With DFT (r2SCAN), we obtain for a Ta/AlGaN2 (0001) stack an interface energy of -0.74 J/m².
Calculations on triclinic C20H24BrNO3 in P1 with r²SCAN+rVV10 yield a field gradient Vzz (N) of -6.65 ×10²¹ V/m², a field gradient's asymmetry (N) of 0.26, a quadrupole coupling size (N) of 3.29 MHz, a highest NQR line (N) of 2.68 MHz, a field gradient Vzz (Br) of 73.0 ×10²¹ V/m² and a field gradient's asymmetry (Br) of 0.12.
With DFT (r2SCAN), we obtain for ilmenite-type MnGeO3 in R-3 a largest atomic moment of 4.11 μB, a magnetisation of 0.00 T and a lead of parallel spins over the best other order of -57 meV per magnetic atom. Measurements on it find an ordered moment of 4.6 μB (for Mn, 4.2 K, time-of-flight neutron powder diffraction).
With r²SCAN50, we obtain for hexagonal LaCmBr3Cl3 in P-6 (+1.5% uniaxial strain along [11-20]) a calculated band gap of 7.63 eV.
With HSE06 + SOC, we obtain for n-type conduction in tetragonal Cd2OTe in I-42d a Seebeck coefficient at 900 K (doping 1e+18 per cm³) of -183 μV/K and a Seebeck coefficient at 900 K (doping 1e+19 per cm³) of -151 μV/K.
With DFT (r2SCAN), we obtain for tin-119 Mössbauer spectra of monoclinic Sr-Zn-Sn compound Sr3Zn4Sn2 in C2/m an isomer shift against CaSnO3 or SnO2 (Sn) of 1.85 mm/s, a quadrupole splitting (Sn) of -0.20 mm/s, a field gradient Vzz (Sn) of 2.36 ×10²¹ V/m² and a field gradient's asymmetry (Sn) of 0.22.
With r²SCAN+rVV10, we obtain for hexagonal lithium nitride LiN2 in P63/mmc a net magnetic moment of 0.00 μB/atom.
With DFT (r2SCAN), we obtain for orthorhombic CdGaON in Pca21 (at 600 K) a lattice thermal conductivity (a) of 5.9 W/(m K), a lattice thermal conductivity (b) of 5.6 W/(m K) and a lattice thermal conductivity (c) of 7.4 W/(m K).